First-principles data

Mg4YLa5 (space group No. 123); r²SCAN; average volume per atom: 32.5 A^3/atom
AgPd2Si4 (space group No. 166); r²SCAN; unscreened Drude ħω_p: 5.58 eV; unscreened plasma energy (minimum over polarisation directions): 3.70 eV; lowest plasmon energy ħω_pl: 17.27 eV; plasmonic figure of merit −ε′/ε″ at 633 nm: 0.34; solar absorptance of an opaque sample: 39 %; T_lum (film thickness 10 nm): 30 %
MnSrGe3 (space group No. 194); r2SCAN+SOC; magnetic polarization J (spin only): 0.31 T
GeH2ClI (space group Pna21), at 4 GPa; HSE06+D3; average volume per atom: 19.0 A^3/atom
C6H5O7PSSn2 (space group No. 2); r2SCAN+rVV10; carbon 2p occupation number per atom: 2.9; normalized first moment of the occupied C 2p projected density of states about the VBM: -4.63 eV; phosphorus 3p occupation number per atom: 1.3; normalized first moment of the occupied P 3p projected density of states about the VBM: -6.05 eV; oxygen 2p occupation number per atom: 4.9; normalized first moment of the occupied O 2p projected density of states about the VBM: -3.71 eV
SnGe2Se3 (space group P21/m); r2SCAN+rVV10; mean net atomic charge of Sn from Bader analysis: 0.87 e; mean net atomic charge of Ge from Bader analysis: 0.61 e; mean net atomic charge of Se from Bader analysis: -0.69 e
FeCl2 (space group No. 164); r2SCAN+U+rVV10; net magnetization: 0.00 μB/atom; vs observed: FeCl2 (R-3m): saturation moment per atom 1.467 μB (single crystal, in a saturating field, 4.2 K, saturation magnetisation above the metamagnetic transition)
AgRh2B (space group No. 160); r²SCAN; spectral extent of optical hyperbolicity: 0.00 eV; mean interband ε″ (800–2500 nm): 30
Ti3Se (space group Cmcm); r²SCAN; slope of ω(P) for the highest-energy phonon: 3.8 cm-1/GPa; Grüneisen parameter γ_i of the highest-wavenumber mode: 1.73; minimum mode Grüneisen parameter γ_min (ω ≥ 50 cm-1): 0.6; bulk modulus B: 135 GPa
Sc2CO (space group No. 15); r²SCAN; B_0: 175 GPa
Pm-3m TaIr3(110) on Im-3m W(110); r2SCAN+rVV10; ideal work of separation: 5.91 J/m²; shortest distance across the interface: 2.51 Å; contact potential difference (CPD): -0.415 eV
Ti2W3NbC3 (space group No. 156); GGA-PBEsol; electron-phonon resistivity at 300 K: 31.3 μΩ-cm
Zr6MoIn (space group R-3); r²SCAN; G: 43.1 GPa; modulus of elasticity in tension: 113 GPa; Poisson's ratio σ: 0.31; D_calc: 7.17 g/cm3; bulk modulus under hydrostatic loading: 97.2 GPa; A^U: 0.08
Al4Mo3Nb (space group No. 107); HSE; B_0: 172 GPa
MgSc3C (space group No. 221); r²SCAN; square root of the per-axis mean-square displacement (MSD) of Sc at 298 K: 0.080 Å; square root of the per-axis mean-square displacement (MSD) of Mg at 298 K: 0.093 Å; square root of the per-axis mean-square displacement (MSD) of C at 298 K: 0.077 Å
ReMo4Si3 (space group No. 140); r2SCAN with the coupling to phonons; r2SCAN Sommerfeld coefficient: 23.20 mJ/(mol K²)
SnZrF6 (space group No. 13), valence-band holes; HSE06+SOC; Seebeck coefficient (1e+18 cm⁻³ doping, 600 K): 677 μV K⁻¹; Seebeck coefficient (1e+19 cm⁻³ doping, 600 K): 479 μV K⁻¹; Seebeck coefficient (1e+20 cm⁻³ doping, 600 K): 288 μV K⁻¹; Seebeck coefficient (1e+21 cm⁻³ doping, 600 K): 132 μV K⁻¹
C14H13BN6ORuS (space group No. 2); r2SCAN+rVV10; E_form: -0.06 eV/atom
Zr7MnCs3Cl20 (space group No. 167); r2SCAN+rVV10; shortest Zr–Cl distance: 2.37 Å; shortest Mn–Zr distance: 2.41 Å; shortest Cs–Cl distance: 3.55 Å
Zn2Pt3Mg (space group No. 65); r²SCAN; E_form: -0.73 eV/atom
α-quartz SiO2 (space group No. 152), spin polarisation off; r²SCAN; calculated E_g: 6.59 eV; vs observed: SiO2 (quartz, P3121): band gap 9.0 eV (approximate)
Sn2SiGe (space group No. 44); GFN1-xTB (tight binding); isotropic aggregate V_P: 4.333 km s⁻¹; aggregate shear-wave velocity V_S: 1.987 km s⁻¹; Debye temperature derived from elastic moduli: 219.8 K
C4H14CdCl2N2O5S (space group P21); r2SCAN+rVV10; chlorine 3p occupation number per atom: 5.7; normalized first moment of the occupied Cl 3p projected density of states about the VBM: -1.00 eV
NaBaP3O6N3H3 (space group C2/m); HSE; calculated E_g: 6.59 eV